First-principles data

[PET-MAD-S 1.6 (machine-learned potential)] GeSnC (#109): enthalpy of formation = 0.72 eV per atom
[DFT-r2SCAN] Ca₂Au₃Sb (#25): bulk modulus K = 63 GPa
[r2SCAN with HSE06 band edges] Cd₅OS₄ (#119), S interstitial (Sᵢ): zero-phonon transition energy for hole capture by the q = 0 defect = 1.01 eV, classical hole capture barrier (q = 0) = 0.06 eV
[DD-RSH-CAM] hexagonal Y₂O₃ (#164), O interstitial (Oᵢ): (+2/0) CTL above the VBM = 0.81 eV, (+2/0) CTL below the CBM = 6.20 eV, (0/−2) CTL above the VBM = 3.62 eV, (0/−2) CTL below the CBM = 3.39 eV
[SevenNet-0 (machine-learned potential)] Cu₃AuSn₄Sb₄ (#215): largest normal-mode wavenumber at the simulation cell's Brillouin-zone center = 108.0 cm-1, excess enthalpy over a mechanical mixture of F4̄3m AuSnSb and F4̄3m CuSnSb = 0.314 meV atom⁻¹
[DD-r2SCANH] chalcopyrite MgSiP₂: computed min. direct gap = 2.154 eV; vs experiment: band gap = 2.03 eV (chalcopyrite, 298 K, pseudodirect, E perpendicular to c, photoconductivity)
[DFT-PBEsol] La₃FeAu (#12) (remark: without LO-TO splitting): highest-frequency Γ mode without LO–TO splitting = 261 cm-1
[DFT-r2SCAN] PrScO₃ (#62): mean atomic volume = 13.2 Å^3/atom; vs experiment: volume = 13.01 Å³/atom (298 K, diffraction)
[r2SCAN+U] Cd(VO)₂(PO₄)₂ (#43): spontaneous electric polarisation (P_s) = 18.3 μC/cm², switching energy barrier ΔE (upper limit) = 12.8 meV atom⁻¹
[DFT-HSE06] CsLuUS5 (Cmcm): computed minimum direct band gap = 2.54 eV
[DFT-r2SCAN] Mg₂Pt₃In (#164): Fermi-level DOS including spin-orbit effects = 0.37 per eV per atom
[DFT-HSE06] LiLa₃B₂O₈ (#164): computed energy gap = 5.66 eV
[r2SCAN+U] Pb₄FeSb₃O₁₃ (#160): Weiss temperature θ_W = -17 K
[r2SCAN+rVV10] BiS₂ (#4): CBM effective mass = 0.27 m₀
[r2SCAN+rVV10] NbOCl₃ (#113): vibrational free energy F_vib at T = 50 K = 44 meV atom⁻¹, vibrational free energy F_vib at T = 100 K = 40 meV atom⁻¹, vibrational free energy F_vib at T = 200 K = 23 meV atom⁻¹, vibrational free energy F_vib at T = 298 K = -5 meV atom⁻¹, vibrational free energy F_vib at T = 600 K = -128 meV atom⁻¹, vibrational free energy F_vib at T = 1000 K = -348 meV atom⁻¹
[r2SCAN+rVV10] EuCd2As2 (P-3m1): Fermi-level DOS projected onto Eu 5d orbitals (per eV per Eu atom) = 0.007, Fermi-level DOS projected onto Eu 4f orbitals (per eV per Eu atom) = 0.13, Fermi-level DOS projected onto Cd 4d orbitals (per eV per Cd atom) = 0.001, Fermi-level DOS projected onto As 4s orbitals (per eV per As atom) = 0.003, Fermi-level DOS projected onto As 4p orbitals (per eV per As atom) = 0.017
[DFT-r2SCAN] Sc₃HfCu₂ (#99): Fermi-level DOS including spin-orbit effects = 0.94 per eV per atom, cohesion energy calculated with SO coupling = 4.41 eV per atom
[r2SCAN+U+rVV10] SrFeO(BO₃) (#62): ρ = 4.41 g/cm^3
[MN15-L] In4Ga3AlSe8 (P-42m), Hg substituting for In, 1 in 8: mean density of states in a window of roughly ±0.4 eV centred on E_F = 0.173 states/eV per atom
[DFT-r2SCAN] Pt₅CuSi (#123): Fermi-level DOS projected onto Pt 5d orbitals (per eV per Pt atom) = 0.72, Fermi-level DOS projected onto Cu 3d orbitals (per eV per Cu atom) = 0.41, Fermi-level DOS projected onto Si 3p orbitals (per eV per Si atom) = 0.33
[r2SCAN+U+rVV10] CsRbCoI4 (P21/m): average Bader volume of Cs = 41.8 Å³, average Bader volume of Rb = 30.0 Å³, average Bader volume of Co = 15.1 Å³, average Bader volume of I = 54.1 Å³
[r2SCAN+rVV10] (NH₃OH)C₃H₂O₂N₉ (#1): n-type DOS effective mass = 7.3 m₀, effective DOS N_c (T = 300 K) = 5e+20 cm^-3, energy separation to the next conduction band = 1.52 eV, hole effective mass = 2.2 m₀, density of states effective mass of holes = 2.4 m₀, effective valence band density of states (300 K) = 9.3e+19 cm^-3
[r2SCAN+rVV10] Rb6OBr4 (R-3c), at 300 K: size of cubic forces relative to harmonic forces in per cent for classical thermal motion = 30, 4ph percentage of the scattering rate of heat-carrying modes = 14, wave-like tunneling share of κ_L in percent = 37
[r2SCAN+SOC] InSbS₃ (#12): hole-band spin splitting = 0.00 meV, valence-band spin-splitting constant = 0.00 eV Å, energy separation of the spin-split conduction bands = 0.00 meV, conduction band spin splitting parameter α_c = 0.00 eV Å